Benchmark for rock-salt MgSe

Formation energy: calculated: DFT (LDA) -1.298 eV/atom; r2SCAN+rVV10 -1.473 eV/atom; rVV10 -1.243 eV/atom; DFT (r2SCAN) -1.462 eV/atom; RPA@r2SCAN -1.522 eV/atom; revTPSS -1.37 eV/atom; SCAN -1.43 eV/atom; DFT-PBE -1.241 eV/atom; PET-OMat-S (machine-learned potential) -1.234 eV/atom; MACE-MPA-0 (machine-learned potential) -1.246 eV/atom; DFT-PBEsol -1.265 eV/atom; HSEsol -1.437 eV/atom; hybrid DFT (HSE06) -1.402 eV/atom; MS-PBEl -1.279 eV/atom | experiment: -272 kJ/mol, or -1.41 eV/atom (formation enthalpy, NaCl type (B1), 298 K); -293 kJ/mol, or -1.52 eV/atom (formation enthalpy, powder, tabulated experimental enthalpy); -272.3 kJ/mol, or -1.411 eV/atom (formation enthalpy, rocksalt, 298 K)
Bulk modulus: calculated: DFT-PBE 60.91 GPa; MACE-MPA-0 (machine-learned potential) 62.24 GPa; SevenNet-0 (machine-learned potential) 67.52 GPa; PET-OMat-S (machine-learned potential) 62.91 GPa; revPBE 57.36 GPa; DFT (LDA) 69.43 GPa; the RPA on the bulk modulus (on r2SCAN's orbitals) 70 GPa; DFT-PBEsol 65.46 GPa; hybrid DFT (HSE06) 66.3 GPa; PET-OMAD-S (machine-learned potential) 63.15 GPa; PBE+SOC 61.09 GPa; AFQMC 70.12 GPa; CHGNet 0.3.0 (machine-learned potential) 61.28 GPa; DFT (r2SCAN) 66.2 GPa | experiment: 62.8 GPa (powder, energy-dispersive X-ray diffraction under pressure)
Electronic dielectric constant: calculated: DFT (LDA) 6.739; r2SCAN+D3(BJ)-ATM 5.756; r2SCAN shifted to the HSE06 gap 5.9; hybrid DFT (HSE06) 5.89; DFT-PBE 6.574; HSE06, on the structure from r2SCAN+rVV10 5.88; r2SCAN with independent particles and G0W0's gap 5.42; r2SCAN+D3(BJ) 5.758; DFT (r2SCAN) 5.76; r2SCAN+D4 5.758; r2SCAN with independent particles and HSE06's gap 5.9; PBEsol+D3(BJ) 6.746; DFT-PBEsol 6.635; r2SCAN, on the structure from r2SCANh 5.76 | experiment: 5.95 (rock-salt)
Lattice constant a: calculated: hybrid DFT (HSE06) 5.456 Å; DFT-PBE 5.504 Å; r2SCAN+D3(BJ) 5.435 Å; DFT-PBEsol 5.448 Å; DFT (r2SCAN) 5.464 Å | experiment: 5.46 Å (rock salt, 300 K, X-ray diffraction); 5.45 Å (rock-salt, 298 K)
Melting point: calculated: DFT (r2SCAN) 1748 K | experiment: 1560 K (rock salt)
Entropy at 300 K: calculated: DFT-PBE 68.14 J/(K mol MgSe); DFT (LDA) 65.04 J/(K mol MgSe); DFT-PBEsol 66.22 J/(K mol MgSe); PET-OMAD-S (machine-learned potential) 67.54 J/(K mol MgSe); DFT (r2SCAN) 65.26 J/(K mol MgSe) | experiment: 62.76 J/(mol K) (standard entropy, rock salt, 298 K)